Au$_{2}$GeO$_{3}$ [#9] | DFT-LDA (remark: doubtful: it relaxed to a cell whose proportions differ from the given one's by over 8%) | volume: 14 A^3/atom
ordered NiPdSb$_{0.5}$As$_{0.5}$ [#99] | SevenNet-l3i5 (machine-learned potential) | volume: 15 A^3/atom
YLu3Sb2Te2 [Cm] | HSE06 hybrid DFT | volume: 28 A^3/atom
Ga$_{4}$Al$_{2}$N$_{4}$SbP [#8] | r2SCAN+SOC | volume: 15 A^3/atom
Pt$_{3}$SSe$_{3}$Te$_{2}$ [#8], -1% biaxial strain in the (001) plane | rev-vdW-DF2 | volume: 23 A^3/atom
Sc$_{8}$Cu$_{2}$In [#12] | r2SCAN meta-GGA | volume: 22 A^3/atom
CuNbMo$_{14}$ [#65] | r2SCAN meta-GGA | volume: 16 A^3/atom
RbK2MoS4 [C2] | r2SCAN+rVV10 | volume: 29 A^3/atom
Lu$_{3}$CuGeS$_{7}$ [#173], at 10 GPa | MACE-MPA-0+D3(BJ) (machine-learned potential) | volume: 17 A^3/atom
Y$_{2}$ScIrO$_{6}$ [#14] | r2SCAN meta-GGA | volume: 12 A^3/atom
Ba3Bi2N7 [I4/mmm] | r2SCAN meta-GGA | volume: 18 A^3/atom
Tl$_{2}$Cd$_{31}$Be$_{7}$S$_{40}$ [#1] | r2SCANh | volume: 23 A^3/atom
MoMn$_{2}$C [#20] | r2SCAN meta-GGA | volume: 12 A^3/atom
FeCo$_{2}$Ni$_{2}$ [#160], +1.5% biaxial strain in the (0001) plane | GGA-PBEsol | volume: 11 A^3/atom
ReMoPSb$_{3}$ [#8] | GGA-PBEsol | volume: 19 A^3/atom
YGe$_{3}$ [#63] | MACE-MPA-0 (machine-learned potential) | volume: 21 A^3/atom
Hf$_{2}$Ni$_{5}$N [#11] | r2SCAN meta-GGA | volume: 12 A^3/atom
Ca$_{8}$P$_{5}$Se [#82] | r2SCAN meta-GGA | volume: 24 A^3/atom
Si$_{2}$CGe [#42], -0.8% uniaxial strain along [001] | r2SCAN meta-GGA | volume: 16 A^3/atom
CsLaTeS [#1] | r2SCAN meta-GGA | volume: 38 A^3/atom
BaMg$_{30}$MnO$_{32}$ [#123] | r2SCAN+U | volume: 10 A^3/atom
ordered In$_{0.25}$Al$_{0.25}$Ga$_{0.5}$Te$_{0.25}$Se$_{0.75}$ [#8], +1.6% biaxial strain in the (100) plane | r2SCAN+D3(BJ) | volume: 28 A^3/atom
Nb$_{6}$FeSb$_{2}$ [#189] | GGA-PBEsol | volume: 18 A^3/atom
Pd3ZnIn3 [R-3m] | r2SCAN meta-GGA | volume: 18 A^3/atom
Ge$_{2}$S$_{3}$I$_{2}$ [#147] | r2SCAN+rVV10 | volume: 33 A^3/atom
chalcopyrite lithium selenogallate | SevenNet-l3i5+D3(BJ) (machine-learned potential) | volume: 23 A^3/atom [lab value: LiGaSe2 (Pna21): volume 22.98 Å³/atom (diffraction)]
SrMgSn [#62] | PET-OMAD-S (machine-learned potential) | volume: 29 A^3/atom [lab value: volume 29.35 Å³/atom (diffraction)]
Ba2Pt6GaSb [C2/m] | r2SCAN meta-GGA | volume: 23 A^3/atom
CsK$_{2}$Cu$_{3}$As$_{2}$ [#166], at 2 GPa | WC | volume: 23 A^3/atom
Li$_{2}$ThBi$_{2}$ [#164] | HSE12+SOC | volume: 28 A^3/atom
PtPd$_{2}$NiGe$_{4}$ [#6] | WC | volume: 16 A^3/atom
PtGa$_{2}$I$_{4}$Cl$_{4}$ [#12] | r2SCAN+rVV10 | volume: 33 A^3/atom